{"compound": "Ga5Rh4Co", "space_group": "P4/mmm, #123", "method": "r²SCAN", "volumetric mass density [g/cc]": 10.3}
{"compound": "BiMnO5As", "space_group": "P-1, #2", "method": "r²SCAN", "volumetric mass density [g/cc]": 6.28, "energy relative to the most stable decomposition products [meV atom⁻¹]": 23, "atomisation energy per atom [eV per atom]": 4.41}
{"compound": "amorphous MoSi (atomic ratio Mo:Si = 75:25)", "method": "r²SCAN", "remark": "a learned potential made the glass", "gravimetric density [g/cc]": 8.642, "mean number of nearest neighbours": 12.48, "average bond distance [Å]": 2.812, "formation energy [eV per atom]": -0.004}
{"compound": "amorphous Ge–Sb–Te–Se (23 at.% Ge, 22 at.% Sb, 19.2 at.% Te and 35.8 at.% Se)", "method": "a learned potential", "specific mass [g/cc]": 5.141, "number density of atoms [atoms/nm³]": 32.153, "mean number of nearest neighbours per atom": 2.870}
{"compound": "NbTaCa4N6", "space_group": "C2, #5", "method": "r²SCAN", "volumetric mass density [g/cc]": 4.673, "mean nearest-neighbor separation [Å]": 2.102, "lattice parameter a [Å]": 10.33, "unit-cell edge length b [Å]": 6.730, "lattice constant c [Å]": 5.933, "lattice angle β of the conventional cell [°]": 116.8}
{"compound": "Re4MoN3", "space_group": "P-6m2, #187", "method": "r²SCAN", "volumetric mass density [g/cc]": 16.54, "energy relative to the most stable decomposition products [meV atom⁻¹]": 94, "atomisation energy per atom [eV per atom]": 6.41, "DOS(EF) [per eV per atom]": 0.51}
{"compound": "Os2LuSi2", "space_group": "I4/mmm, #139", "method": "GGA-PBEsol", "volumetric mass density [g/cc]": 12.66, "mean nearest-neighbor separation [Å]": 2.525, "lattice parameter a [Å]": 4.098, "lattice constant c [Å]": 9.558, "average nearest-neighbor distance at the 16-coordinate Lu site [Å]": 3.141, "measured": "a = 4.12, c = 9.573 Å"}
{"compound": "Sc16Mg7CuO32", "space_group": "P-43m, #215", "method": "r2SCAN0", "volumetric mass density [g/cc]": 3.68, "energy relative to the most stable decomposition products [meV atom⁻¹]": 62}
{"compound": "In2CuSc", "space_group": "Cmcm, #63", "method": "GGA-PBEsol", "volumetric mass density [g/cc]": 7.29, "energy relative to the most stable decomposition products [meV atom⁻¹]": 68, "DOS(EF) [per eV per atom]": 0.48}
{"compound": "amorphous Fe–Ta–B (65 at.% Fe, 17 at.% Ta and 18 at.% B)", "method": "r²SCAN", "remark": "a learned potential made the glass", "gravimetric density [g/cc]": 9.790, "mean number of nearest neighbours": 12.085, "average bond distance [Å]": 2.553, "formation energy [eV per atom]": 0.032}
{"compound": "Mo2CaO4", "space_group": "Fd-3m, #227", "method": "r2SCAN+U", "volumetric mass density [g/cc]": 5.15, "energy relative to the most stable decomposition products [meV atom⁻¹]": 34}
{"compound": "Co8H", "space_group": "P-3m1", "method": "r²SCAN", "volumetric mass density [g/cc]": 8.99, "atomisation energy per atom [eV per atom]": 4.42, "DOS(EF) [per eV per atom]": 0.62}